Calculated properties

Q: What does r2SCAN+SOC give for the As1 Bi1 Ru1 (001) surface (space group No. 14) (9.0 Å slab)?
A: The work function φ is 4.49 eV.

Q: What does DFT-r2SCAN give for the Cr1 Ga5 Ti6 (001) surface (space group No. 71) (12.0 Å slab)?
A: The work function φ is 4.34 eV.

Q: What does DFT-r2SCAN give for the Co1 Fe1 Si1 (210) surface (space group No. 62)?
A: The work function φ is 4.68 eV.

Task: estimate the DFT-r2SCAN result for the (001) surface of MgV4Ru5 (space group P4/mmm).
Answer: work function φ 3.44 eV

Task: estimate the DFT-PBEsol result for a sheet of VCl3.
Answer: work function φ 5.68 eV

When TaS2 (P63/mmc) is measured, the work function is 5.6 eV.
Task: estimate the r2SCAN+rVV10 result for the 6R-tantalum disulphide (0001) surface (top layer S, then Ta, S and S).
Answer: work function φ 5.20 eV

Q: What does SOGGA give for the quaternary Heusler TiFeCoSn (110) surface (6.3 Å slab) (remark: doubtful)?
A: The work function φ is 4.58 eV.

Q: What does DFT-HSE06 give for Sn substituting for Al (6-fold site) in a sheet of dialuminum trisulfide (1/8 substitution) (remark: doubtful)?
A: The work function φ is 5.06 eV.

Task: estimate the DFT-HSE06 result for the (100) surface of LaAuN (space group P4/nmm) (7.3 Å film).
Answer: work function φ 2.92 eV

Q: What does DFT-r2SCAN give for the B7 Ga1 Ti4 (010) surface (space group No. 63)?
A: The work function φ is 3.68 eV.